DFT (PBEsol) run on ZrNi2Si2 (Fmmm) finished: mean linear thermal expansion coefficient at 300 K = 8.342 10⁻⁶/K, mean Grüneisen parameter at 300 K = 1.698, heat capacity at constant pressure at 300 K = 111.45 J/(mol K), entropy at 298.15 K = 122.15 J/(mol K)
DFT (PBEsol) run on cubic Mg2Ge finished: mean linear thermal expansion coefficient at 300 K = 15.38 10⁻⁶/K, mean Grüneisen parameter at 300 K = 1.376, heat capacity at constant pressure at 300 K = 70.65 J/(mol K), entropy at 298.15 K = 89.10 J/(mol K) [measured: linear thermal expansion coefficient = 15 10⁻⁶/K (300 K, quoted from Chung et al.), Grüneisen parameter = 1.46 (polycrystal, 295 K, macroscopic value from thermal expansion and calorimetry), heat capacity = 16.62 cal/(mol K) (298 K), standard entropy = 86.7 J/(mol K) (298 K)]
DFT (PBEsol) run on zinc-blende ZnTe finished: mean linear thermal expansion coefficient at 300 K = 8.099 10⁻⁶/K, mean Grüneisen parameter at 300 K = 0.859, heat capacity at constant pressure at 300 K = 48.38 J/(mol K), entropy at 298.15 K = 81.84 J/(mol K) [measured: linear thermal expansion coefficient = 8.2 10⁻⁶/K (300 K), Grüneisen parameter = 0.07 (zincblende, low-temperature limit, from thermal expansion), heat capacity = 49.48 J/(mol K) (298 K, from fit to measured heat capacities, calorimetry), standard entropy = 18.68 cal/(mol K) (zincblende, 298 K)]
DFT (PBEsol) run on rock-salt LiBr (Fm-3m) finished: mean linear thermal expansion coefficient at 300 K = 43.57 10⁻⁶/K, mean Grüneisen parameter at 300 K = 1.923, heat capacity at constant pressure at 300 K = 50.64 J/(mol K), entropy at 298.15 K = 72.02 J/(mol K) [measured: linear thermal expansion coefficient = 49.8 10⁻⁶/K (300 K), Grüneisen parameter = 1.88 (NaCl structure, 298 K, thermodynamic), heat capacity = 11.69 cal/(mol K) (298 K), standard entropy = 74.3 J/(mol K) (298 K)]